Mg16AuAl12 [No. 8] by r²SCAN -> average volume per atom 19 A^3/atom
1T-hafnium disulfide [No. 164], +3% axial strain in the [1-100] direction by MACE-MPA-0+D3(BJ) (machine-learned potential) -> average volume per atom 22 A^3/atom
Sc2MoN [No. 99] by r²SCAN -> average volume per atom 15 A^3/atom
Na3PrTb2Te6 [No. 12] by r²SCAN+rVV10 -> average volume per atom 32 A^3/atom
CaAgCu4 [No. 119] by GGA-PBEsol -> average volume per atom 15 A^3/atom
Cs2GeCl5Br [No. 107], -1.5% axial strain in the [001] direction by GGA-PBEsol -> average volume per atom 30 A^3/atom
Ta6GeBi [P4/nmm] by r²SCAN -> average volume per atom 19 A^3/atom
AgCdInS3 [Cm] by PET-OMat-S (machine-learned potential) -> average volume per atom 26 A^3/atom
MgHf2Zr [No. 99] by PET-MAD-S 1.6 (machine-learned potential) -> average volume per atom 23 A^3/atom
Rb6I5Br [C2/m] by r²SCAN+rVV10 -> average volume per atom 47 A^3/atom
CaGeP2 [No. 122] by GGA-PBEsol -> average volume per atom 22 A^3/atom
CsErZnSe3 [No. 63] by optB86b-vdW -> average volume per atom 29 A^3/atom; vs observed: volume = 29.45 Å³/atom (153 K, diffraction)
Mo3O5 [No. 2] by HSE06 -> average volume per atom 11 A^3/atom
Cr3Rh4 [No. 12] by r²SCAN -> average volume per atom 14 A^3/atom
MnGaAl2 [No. 139] by LDA -> average volume per atom 13 A^3/atom
TiZn3Ga3 [No. 166] by r²SCAN -> average volume per atom 16 A^3/atom